DFT results

Calculations on NaLiTa2S4 (P-3m1) with HSE06 yield a calculated energy band gap of 1.1 eV. Measurements on NaBa2Nb5O15 (Cmm2) find a band gap of 3.47 eV (single crystal, indirect, undoped polydomain crystal, grown from Na-poor composition, optical absorption). With HSE06, we obtain for NaBa2Nb5O15 (P4bm) a calculated energy band gap of 4.0 eV. In experiments on InGaZnO4 (R-3m), the band gap is 3.27 eV (powder, optical gap). Calculations on InGaZnO4 (R3m, rhombohedral) with B1WC yield a calculated energy band gap of 2.7 eV. With HSE06, we obtain for Zr2TiTe6 (C2/m, monoclinic) a calculated energy band gap of 0.0 eV.